Calculations on BaAg2GaAl (space group #44) with r²SCAN yield a real dielectric function ε_1(633 nm) of -9.4 and an imaginary dielectric function ε_2(633 nm) of 19.

With r2SCAN+rVV10, we obtain for K2SnAs2S6 (space group #147) (remark: without LO-TO splitting) a top zone-centre optical mode of 402 cm-1.

Calculations on In2Ga17 (space group #166) with r²SCAN yield an ε″ (interband, 0.5 eV) of 329, an ε″ (interband, 0.75 eV) of 163, an ε″ (interband, 1 eV) of 107, an ε″ (interband, 1.25 eV) of 77, an ε″ (interband, 1.5 eV) of 50 and an ε″ (interband, 2 eV) of 22.

Calculations on BaPt (space group #194) with r²SCAN yield an E_form of -0.9 eV/atom.

With r²SCAN, we obtain for Sc3Te2S2 (space group C2/m) (at 300 K) (remark: metallic, and in good metals electrons carry most of the heat; the lattice part leaves out scattering by electrons, so may be too high) a phononic part of the thermal conductivity of 6.0 W m-1 K-1, a κ_lat without phonon-isotope scattering of 6.1 W m-1 K-1, a lattice contribution to the thermal conductivity with 100 nm grains of 3.8 W m-1 K-1, a thermal diffusivity due to phonons of 3.7 mm²/s, an isochoric heat capacity Cv of 1.62 MJ/(m³ K) and a heat-capacity-weighted phonon–phonon linewidth in per cent of frequency of 1.3.

With r²SCAN, we obtain for Zr2SbP (space group #194) a volume per atom of 21 A^3/atom.

Calculations on C6H2Cl4InN2S4 (space group Cmcm) with r2SCAN+rVV10 yield a m_h* along a of 9.2 m0, a c-axis hole mass m_h,c of 15 m0 and a m*_h,b of 16 m0.

With r²SCAN, we obtain for BiCd2HfO6 (space group #146) a magnetisation μ_0M of 0.076 T and a spin polarization P at the Fermi energy of 21 %.

Calculations on Mg2Ta2FeCoIr2 (space group #115) with r²SCAN yield a magnitude of the spin contribution to the iron magnetic moment in the presence of SOC of 1.73 μ_B, a magnitude of the spin contribution to the cobalt magnetic moment in the presence of SOC of 1.48 μ_B, a magnitude of the spin contribution to the iridium magnetic moment in the presence of SOC of 0.12 μ_B and a total spin magnetic moment with spin-orbit coupling of 0.13 μB per formula unit.

With r²SCAN, we obtain for SrIrCu2 (space group R-3m) an unscreened Drude plasma frequency ħω_p of 4.00 eV, a lowest bare plasma energy over all polarisations of 2.66 eV, a lowest plasmon energy of 6.95 eV, a total solar absorptance of an opaque surface of 48 %, a visible light transmission (VLT) through a 10 nm film of 27 % and a hyperbolic bandwidth of 0.00 eV.

Calculations on SrCoAs2O7 (space group #14) with r2SCAN+U and HSE06 yield a wavenumber of the highest-lying longitudinal polar phonon of 930 cm-1.

With GGA-PBEsol, we obtain for BaSnTe2 (space group #166) (on the lattice of SrSnTe2) a mean NN distance of 3.194 angstrom and a mean Ba-site bond distance (CN = 6) of 3.347 angstrom.

Calculations on K2InPuO6 (space group #225) with r²SCAN yield a magnitude of the spin contribution to the plutonium magnetic moment in the presence of SOC of 1.08 μ_B.

Calculations on TiIn (space group #51) with optB88-vdW yield an E_form of -0.1 eV/atom.

Calculations on the (101) surface of NbV2Ga (space group P42/mmc) with r²SCAN yield a work function φ of 4.3 eV.

Calculations on NdAlGe (space group #109) with r2SCANh yield an a of 4.265 angstrom and a unit cell dimension c of 14.624 angstrom. Experimentally, NdAlGe (I41md) has a = 4.224, c = 14.624 Å (tetragonal LaPtSi type, 4.8 K, single crystal neutron diffraction).

With r2SCAN+rVV10 with HSE06 band edges, we obtain for interstitial Sb in GaAlSb2 (space group R3m) a ZPL energy for hole capture by the 0 charge state of 0.55 eV and a relaxation energy E_rel (hole capture, initial charge 0) of 0.56 eV.

Calculations on bismuth diselenide (BiSe2) (space group #12) with r2SCAN and r2SCAN+rVV10 yield an electronic dielectric constant of 15.4, an ε_ionic of 33.5, an index of refraction (n) of 3.93, a birefringence of 0.690, an electronic zero-frequency reflectivity R(0) of 0.353 and an electronic polarizability volume of 16.6 Å³ per formula unit.

Calculations on Y3ZnN (space group #62) with r²SCAN yield an average Y Bader charge of 1.51 e, an average Zn Bader charge of -2.46 e and an average N Bader charge of -2.07 e.

Calculations on Al6GaP4As3 (space group R3m) with r²SCAN yield a lowest zone-center optical phonon frequency (negative if imaginary) of 46.20 cm-1.

With r²SCAN, we obtain for Ni3Sn (space group P63/mmc) a magnetic moment per atom of 0.0 μB per atom.

With HSEsol, we obtain for the (110) surface of orthorhombic lead(II) chloride (7.2 Å film) a conduction band minimum below the vacuum level of 2.9 eV.

Calculations on C2H6N10S2 (space group #2) (at 3 GPa) with PET-OMat-S+D3(BJ) (machine-learned potential) (remark: without LO-TO splitting) yield a top zone-centre optical mode of 3048 cm-1.

With r²SCAN, we obtain for Na4LaSc3Se8 (space group #166) a conduction-band effective mass parallel to the ab plane of 0.73 m0 and a m_e* along c of 1.4 m0.